First-principles data

marcasite-type RuAs₂ in Pnnm, #58 | GGA-PBEsol | lowest ω_opt(Γ) (< 0 if imaginary): 128.9 cm^-1 | orientation-averaged phonon thermal conductivity at 300 K: 35.80 W/(m K) | average κL at 300 K (isotopically pure): 38.27 W/(m K) [observed: thermal conductivity = 16 W/(m K) (polycrystal, 295 K, laser flash)]
ScInAlN₃ in P3m1, #156 | DFT-LDA | lowest ω_opt(Γ) (< 0 if imaginary): 134.5 cm^-1
antifluorite K₂Te | PBEsol+D3(BJ) | lowest ω_opt(Γ) (< 0 if imaginary): 118.4 cm^-1
hexagonal YSi₂ | GGA-PBEsol | lowest ω_opt(Γ) (< 0 if imaginary): 137.5 cm^-1
fluorite-type SrCl₂ | PET-OMat-S (machine-learned potential) | lowest ω_opt(Γ) (< 0 if imaginary): 126.8 cm^-1 | orientation-averaged phonon thermal conductivity at 300 K: 1.948 W/(m K) | average κL at 300 K (isotopically pure): 1.957 W/(m K) [observed: thermal conductivity = 2.3 W/(m K) (300 K)]
TiZr₂NbN₄ in P6̄m2, #187 | GGA-PBEsol | lowest ω_opt(Γ) (< 0 if imaginary): 116.4 cm^-1 | basal-plane ρe-ph at 300 K: 77.08 μΩ-cm | phonon contribution to the c-axis resistivity at 300 K: 21.05 μΩ-cm | electron-phonon coupling strength λ: 0.645 | conduction-electron mean free path at 300 K: 3.717 nm
2H-AlN, at 2 GPa | MEAM (force field) | lowest ω_opt(Γ) (< 0 if imaginary): 195.6 cm^-1
CaCuP in P63/mmc, +3% uniaxial strain along [0001] | r2SCAN meta-GGA | lowest ω_opt(Γ) (< 0 if imaginary): 94.57 cm^-1